We ran PBE+D3(BJ) on Be4I5Br3 (P1, #1) ((001)-plane biaxial strain: -1.5%, cell clamped out of plane) (remark: doubtful) and found that its hole mass (harmonic mean over directions) is 2.500 m_e.
When Y7Sc3Ge6 (P-62m, #189) is calculated with PBE, the spin polarisation of the current, negative for the minority spin is 0.0 %.
We ran r2SCAN+U+rVV10 on MoSiI2Br5 (P21) and found that its largest atomic moment is 2.28 μB, its magnetisation is 0.00 T and its lead of parallel spins over the best other order is -116 meV per magnetic atom.
We ran r2SCAN+rVV10 on RhGeTe (Pbca) and found that its volume is 20 Å³/atom.
When NbSiC2 (P-4m2, #115) is calculated with SevenNet-0 (machine-learned potential), the volume is 12 Å³/atom.
We ran r2SCAN+U+rVV10 on Mg(OH)2 (Cmc21) and found that its density is 2.53 g/cm³. Experiment gives Mg(OH)2 (brucite, P-3m1) a density of 2.36 g/cm³.
We ran MACE-MPA-0+D3(BJ) (machine-learned potential) on In2GaAlO6 (P-6m2, #187) and found that its elastic constant C44 is 102.5 GPa, its Poisson's ratio (Hill average) is 0.305, its longitudinal speed of sound in a polycrystal is 6.762 km/s, its transverse speed of sound in a polycrystal is 3.582 km/s and its elastic Debye temperature is 529.3 K.
When GaBP2 (P-4m2) is calculated with PBE, the hole mass (harmonic mean over directions) is 0.245 m_e.
We ran PBEsol, for the best-conducting or the mean polarisation on BaCu2In (R-3m, #166) (wavelength: 555, thickness: 10) (remark: above a zero of ε1 at 2.84 eV that is too damped to count) and found that its energy of the lowest plasmon for the best-conducting or the mean polarisation is 9.57 eV.
When zinc blende CdTe (F-43m, #216) (under uniaxial strain of -2% in the [111] direction) is calculated with PBEsol (remark: without LO-TO splitting), the top optical phonon is 145 cm-1. Measurements on unstrained CdTe (F-43m) find a highest zone-centre phonon of 141 cm⁻¹ (Raman scattering).
When xenotime-type LuAsO4 is calculated with PET-OMAD-S (machine-learned potential), the bulk modulus is 118 GPa.
When hydrogen in copper with 200 ppm of yttrium at 300°C is calculated with PBE with harmonic transition-state theory and trapping, the log10 of the permeability in mol/(m s Pa^½) is -13.96.
We ran rev-vdW-DF2 on GaCl3 (R-3c, #167) and found that its energy of formation is -1.1 eV/atom. When GaCl3 (phase not stated) is measured, the formation enthalpy is -524.7 kJ/mol (298 K).
When SrAuH (P-6m2, #187) is calculated with r2SCAN, static, by perturbation theory, the powder-averaged static d is 8.14 pm/V and the largest static d for like polarisations is 11.79 pm/V.
When a solid solution of 10% Si in Ge grown at 650 °C and containing 10^20.1 Ga dopant atoms per cm³ is calculated with VASP (PBEsol) (remark: in holes, at the solubility limit), the log10 of the doping limit per cm³ is 20.77.
We ran PBEsol, Reuss's bound at 300 K on HoCuAgIn (P4/nmm, #129) and found that its Reuss bulk modulus at 300 K by PBEsol is 90 GPa.
When rock salt YS (Fm-3m, #225) (+0.8% isotropic strain within the (001) plane) is calculated with rev-vdW-DF2, the density of states within about 0.2 eV of the Fermi level is 0.454 states/eV per atom, the mean Fermi velocity is 8.727 10⁵ m/s, the energy relative to the unstrained cell is 2.256 meV/atom and the mean in-plane stress, positive in tension is 2.053 GPa.
When Li3Fe4S7 (R3) is calculated with r2SCAN, the largest atomic moment is 3.45 μB and the magnetisation is 0.00 T.
When NaBiO2 (C2/c, #15) is calculated with r2SCAN, averaged at 300 K, the mean hole mass is 0.84 mₑ.
We ran PBEsol on Ga2AlN3 (P3m1, #156) and found that its calculated smallest direct gap is 2.303 eV. Experiment gives Ga2AlN3 (alloy, P63mc) a band gap of 4.09 eV (film, photoluminescence peak).
We ran PBE on ThAgIn (P6_3mc, #186) and found that its density is 9.35 g/cm³, its energy above competing phases is 47 meV/atom, its cohesive energy is 3.94 eV/atom and its states at Fermi level is 0.15 per eV per atom.
When MgNb2O4 (C2/m, #12) is calculated with r2SCAN, the density is 5.74 g/cm³, the energy above competing phases is 149 meV/atom and the cohesive energy is 6.31 eV/atom.
When TiMo3 (Cmmm, #65) is calculated with PET-OMat-S (machine-learned potential), the bulk modulus is 205 GPa.
When B2 CoAl (Pm-3m, #221) is calculated with PBE, the density of states within about 0.2 eV of the Fermi level is 0.446 states/eV per atom, the Drude plasma energy (mean over directions) is 3.978 eV and the resistivity times mean free path, ρλ (mean over directions) is 17.10 10⁻¹⁶ Ω m².